Calculated properties

- beryllium on Ga2AsP(110): r2SCAN with HSE06 band edges (remark: this method failed a lab check: a barrier's change between two contacts on one III–V crystal; this method failed a lab check: a barrier's change between two nitrides or other such compounds on Si or Ge) electron barrier 1.01 eV, hole barrier 0.796 eV
- C4H3N3O (Pna21): r2SCAN+rVV10 mean Bader basin volume (C) 8.1 Å³, mean Bader basin volume (H) 2.9 Å³, mean Bader basin volume (O) 17.7 Å³, mean Bader basin volume (N) 16.3 Å³
- Cu2La2P3 (C2/m): r2SCAN states at the Fermi level per eV per atom of its element (La 5d) 0.030, states at the Fermi level per eV per atom of its element (La 4f) 0.010, states at the Fermi level per eV per atom of its element (Cu 3d) 0.013, states at the Fermi level per eV per atom of its element (P 3p) 0.024
- As2HgO7Sr (P-1): r2SCAN distance to the next valence band 0.05 eV
- Ta2FeB2 (P4/mbm): r2SCAN energy of formation -0.72 eV/atom
- S7SeSn2Zr2 (Cm): HSE06 calculated band gap 1.05 eV
- Hf2ZrCo3 (P4/mmm): PBEsol (remark: doubtful) elastic constant C33 215.5 GPa, largest spin moment on one atom 0.611 μB
- PdPt3S8 (R-3m): r2SCAN+rVV10 shifted to the HSE06 gap refractive index at 589 nm (across c) 4.69, refractive index at 589 nm (along c) 3.46
- Nb2O5 (P1): r2SCAN electrons per atom (filled shells, Nb 4d) 2.5, band centre from the valence band top (filled shells, Nb 4d) -3.85 eV, electrons per atom (filled shells, O 2p) 4.8, band centre from the valence band top (filled shells, O 2p) -2.63 eV
- SrHgGeS4 (Ama2): r2SCAN+rVV10 shifted to the HSE06 gap refractive index at 589 nm (along a) 2.39, refractive index at 589 nm (along b) 2.45, refractive index at 589 nm (along c) 2.64
- Ag2F5H2 (Immm), (100) surface plane, film thickness 7.1 Å: r2SCAN surface electron affinity 6.73 eV
- Cu4P10Pb (R3m): r2SCAN gap slope with pressure -34.9 meV/GPa, calculated gap slope with log volume 2.74 eV, calculated least direct gap slope with log volume 1.65 eV, hydrostatic bulk modulus 78.3 GPa
- NaSi6 (Cmcm): r2SCAN shear modulus 39.4 GPa, Young's modulus 102 GPa, Poisson ratio 0.29, density 2.39 g/cm³, hydrostatic bulk modulus 81.6 GPa, universal anisotropy index 1.8; vs experiment: density 2.395 g/cm³, bulk modulus 87 GPa (powder, synchrotron X-ray diffraction in a diamond anvil cell)
- C7H5BiMoO2 (C2/c): r2SCAN+rVV10 quadrupole coupling size (Bi) 565 MHz, highest NQR line (Bi) 87.9 MHz
- Mo11Ti (Cmmm), (010) surface plane, film thickness 19.9 Å: PBEsol density of states within about 0.2 eV of the Fermi level 0.665 states/eV per atom
- Fr2NaScF6 (Fm-3m): r2SCAN nearest neighbours (Sc–F) 2.04 Å, nearest neighbours (Na–F) 2.44 Å, nearest neighbours (Fr–F) 3.17 Å
- GePd3Sr2 (R-3m): HSE06 calculated band gap 0.00 eV
- Au2Ga4Sr3 (C2/m), (001) surface plane, film thickness 16.9 Å: r2SCAN mean distance to the nearest neighbour 2.810 Å, distance between the film's outermost nuclei 14.83 Å, shortest distance between two atoms 2.453 Å
- Gd2(CN2)NCl (Cmmm): r2SCAN electron density of states mass 0.96 m_e, effective density of conduction states at 300 K 2.4e+19 per cm³, distance to the next conduction band of its spin 0.42 eV, hole mass 1.5 m_e, hole density of states mass 1.9 m_e, effective density of valence states at 300 K 6.3e+19 per cm³
- AsMnMo (P4/nmm): revTPSS (remark: not the ground state) density of states within about 0.2 eV of the Fermi level 0.789 states/eV per atom, spin polarisation near the Fermi level -49.18 %, largest spin moment on one atom 3.482 μB
- orthorhombic lanthanum yttrium oxide (100) grown on cubic magnesium oxide (100): r2SCAN+rVV10 work of separation 0.89 J/m², shortest distance across 2.03 Å, interface dipole 0.11 eV
- Ba4Cu6NiO15Y2 (Cm): r2SCAN+U (remark: metallic, and in good metals electrons carry most of the heat) bulk over shear modulus 2.20, longitudinal sound speed 5.65 km/s, transverse sound speed 3.01 km/s, mean sound speed 3.36 km/s, Debye temperature 422 K, minimum lattice thermal conductivity 1.2 W/(m K)
- IrMg13 (C2/m): r2SCAN reflectance (450 nm) 77 %, reflectance (550 nm) 78 %, reflectance (633 nm) 77 %, reflectance (650 nm) 77 %
- Cu3PS2Se2 (Pmn21), Se(S) defect, under the most favorable growth conditions for the defect: r2SCAN with HSE06 band edges formation energy with Fermi level at valence band top (charge 0) 0.01 eV, formation energy with Fermi level at valence band top (charge -2) 3.24 eV